DFT results

Q: What does r2SCAN with HSE06 band edges give for crystalline Os3Ni in contact with a-HfO2, with 2 interfacial O atoms per nm² (remark: a learned potential made the glass; doubtful)?
A: The hole barrier is 2.945 eV.

Task: estimate the r²SCAN result for the Ta9Ni2S6(10-10) surface (P-62m) (terminated by half a layer of TaS2, with Ta beneath).
Answer: surface energy 1.2 J/m²

Task: estimate the r²SCAN result for Mn3C2 (R-3c).
Answer: unscreened plasma energy of free electrons 3.28 eV, least unscreened plasma energy over polarisations 2.86 eV, lowest plasmon 12.85 eV, sunlight absorbed by an opaque piece 46 %, daylight through a 10 nm film 21 % and width of hyperbolic range 0.00 eV

Q: What does MACE-MPA-0 (machine-learned potential) give for Ga6PdCa (P4/mmm) (at the lattice parameters of CaPdAl6)?
A: The lowest optical phonon at the zone centre (negative if imaginary) is 51.84 cm⁻¹.

Q: What does r²SCAN give for Sr3CuTe2O9 (P-3m1)?
A: The states at Fermi level with spin-orbit coupling is 0.08 per eV per atom.

Q: What does HSE06 with spin–orbit coupling give for holes in SnRhNb (F-43m)?
A: The Seebeck coefficient at 900 K (doping 1e+18 per cm³) is 810 μV/K, the Seebeck coefficient at 900 K (doping 1e+19 per cm³) is 634 μV/K, the Seebeck coefficient at 900 K (doping 1e+20 per cm³) is 438 μV/K and the Seebeck coefficient at 900 K (doping 1e+21 per cm³) is 254 μV/K.

Q: What does r²SCAN give for Ga2YLaO6 (Pmc21) (remark: signs depend on the cell's orientation)?
A: The piezoelectric stress coefficient (e15) is -0.12 C/m², the piezoelectric stress coefficient (e24) is -0.04 C/m², the piezoelectric stress coefficient (e31) is -0.13 C/m², the piezoelectric stress coefficient (e32) is 0.24 C/m² and the piezoelectric stress coefficient (e33) is -0.24 C/m².

Task: estimate the GAM result for D022 Pd3V (shear strain of +3% between the [100] and [001] directions).
Answer: density of states within about 0.2 eV of the Fermi level 1.133 states/eV per atom, mean Fermi velocity 2.486 10⁵ m/s, spin polarisation near the Fermi level 44.38 % and largest spin moment on one atom 1.898 μB

Task: estimate the r2SCAN+rVV10 result for SnGaI2Cl (Cmcm).
Answer: energy above hull 95 meV/atom, cohesive energy 2.74 eV/atom, density 4.67 g/cm³ and formation energy with spin-orbit coupling -0.587 eV/atom

Task: estimate the r2SCAN+U result for inverse spinel nickel manganite (P4122).
Answer: magnetic moment 0.9 μB per atom
In the lab, NiMn2O4 (spinel, Fd-3m) shows a saturation moment per atom of 0.25 μB.

Q: What does vdW-DF3-opt1 give for the dinickel silicide(111) surface (Fm-3m) (t_film = 6.1 Å)?
A: The work function is 4.7 eV.
Measurements on Ni2Si (Pnma) find a work function of 4.9 eV.

Task: estimate the r²SCAN result for Zn3MgTe4 (P-43m).
Answer: calculated band gap 1.9 eV
In the lab, Zn3MgTe4 (alloy, F-43m) shows a band gap of 2.4 eV (UV-vis-NIR transmittance).

Q: What does r²SCAN give for orthorhombic VGdO3?
A: The density is 7.40 g/cm³, the energy above competing phases is -64 meV/atom and the cohesive energy is 6.69 eV/atom.
Experiment gives it a density of 7.41 g/cm³ (perovskite, from unit-cell volume).

Task: estimate the r²SCAN result for BaCuO2 (Cmcm).
Answer: volume 16 Å³ per atom

Q: What does GGA-PBEsol give for Ti3TaCN3 (P-6m2) (remark: without LO-TO splitting)?
A: The highest zone-center phonon is 663 cm⁻¹.

Task: estimate the HSE06 with spin–orbit coupling result for AlP/In0.3125Al0.6875As on GaAs(001).
Answer: electron barrier from the first layer into the second 0.517 eV, hole barrier from the first layer into the second -0.649 eV, calculated first layer's gap 1.89 eV and calculated second layer's gap 1.75 eV